DFT results

Q: What does r²SCAN+U+rVV10 give for serpentine Co3Si2O5(OH)4 [P31m] (remark: the magnetic order is undecided)?
A: The magnetic moment is 0.50 Bohr magnetons per atom.

In experiments on Pt (Fm-3m), the resistivity is 11 μΩ cm (fcc).
Task: estimate the r²SCAN result for Pt.
Answer: intrinsic resistivity at 300 K 10.6 uOhm cm

Task: estimate the r²SCAN+rVV10 result for tetragonal Rb2CdSnTe4 [I-42m].
Answer: magnetic moment 0.00 Bohr magnetons per atom

Measurements on Pd2Si (P-62m) find a volume of 13.94 Å³/atom (diffraction) and a formation enthalpy of -240 kJ/mol, or -0.828 eV/atom (298 K).
Q: What does RPBE give for palladosilicide (Pd2Si) (compare: elements)?
A: The RPBE equilibrium volume is 14.73 Å³ per atom and the formation energy computed using the RPBE functional is -0.660 eV per atom.